HfPbF$_6$ in R$\bar{3}$; HSE06; calculated E$_g$ 7.09 eV
ZnMo$_2$N in P$\bar{3}$m1; r²SCAN; mass density 8.93 g/cm³; cohesive energy E$_c$ 4.62 eV atom⁻¹; electronic density of states at the Fermi level N(E$_F$) 0.438 per eV per atom
BiCs in P2$_1$/c; PBE; calculated smallest valence-to-conduction band separation at the same k-point 0.32 eV
CuBiO$_3$ in R3c; r²SCAN; heat of formation -0.92 eV atom⁻¹
cristobalite-type boron orthophosphate in I$\bar{4}$; PBEsol; mean atomic volume 10.7 A^3/atom; vs measured: volume = 10.38 Å³/atom (diffraction)
GaZn$_2$CuSe$_4$ in P$\bar{4}$2c; r²SCAN+rVV10; net magnetic moment μ 0.00 Bohr magnetons per atom
Ni$_3$Fe$_2$La in P6/mmm; r²SCAN; mean atomic volume 14.9 A^3/atom
griceite (lithium fluoride); r²SCAN; mass density 2.71 g/cm³; cohesive energy E$_c$ 4.40 eV atom⁻¹; vs measured: density = 2.635 g/cm³ (cubic, 293 K), cohesive energy = 4.42 eV per atom (NaCl type)
barium zirconium trisulfide (BaZrS$_3$) in Cmc2$_1$; HSE06; calculated E$_g$ 0.76 eV; vs measured: BaZrS3 (distorted perovskite, Pnma): band gap = 1.81 eV (ceramic, 300 K, photoluminescence)
WNbLiO$_6$ in R3; r²SCAN+rVV10; heat of formation -2.60 eV atom⁻¹
FeLa$_2$LiO$_6$ in R$\bar{3}$; r²SCAN+U; heat of formation -2.76 eV atom⁻¹
Ba(OH)F·2H$_2$O in P4/nmm; HSE06; calculated smallest valence-to-conduction band separation at the same k-point 6.54 eV
CaB$_3$C$_4$N in P$\bar{6}$m2; HSE06; net magnetic moment μ 0.00 Bohr magnetons per atom
V$_7$Cs$_3$O$_{16}$ in P1; r²SCAN+U; calculated E$_g$ 0.68 eV
Cu in Fm-3m; ADP (force field); mean atomic volume 11.8 A^3/atom; vs measured: volume = 11.79 Å³/atom (293 K, diffraction)
KRbTe in P6$_3$/mmc; r²SCAN; heat of formation -1.21 eV atom⁻¹